PBEsol run on shandite-type Ni3Sn2S2 [R-3m], -2.4% uniaxial strain along [0001] finished: lattice constant a = 5.473 Å, lattice constant c = 12.72 Å, density = 7.214 g/cm³, mean distance to the nearest neighbour = 2.305 Å, shortest distance from Sn to its first shell of neighbours = 2.643 Å, longest distance from Sn to its first shell of neighbours = 2.779 Å; vs experimental value: unstrained Ni3Sn2S2 (R-3m): a = 5.464, c = 13.196 Å (diffraction); unstrained Ni3Sn2S2 (rhombohedral, R-3m): density 6.97 g/cm³ (calculated from X-ray cell)
r2SCAN run on TiP-type ZrAs finished: lattice constant a = 3.831 Å, lattice constant c = 12.90 Å, density = 6.734 g/cm³, mean distance to the nearest neighbour = 2.707 Å, shortest distance from As to its first shell of neighbours = 2.675 Å, longest distance from As to its first shell of neighbours = 2.801 Å; vs experimental value: a = 3.8, c = 12.87 Å (hexagonal)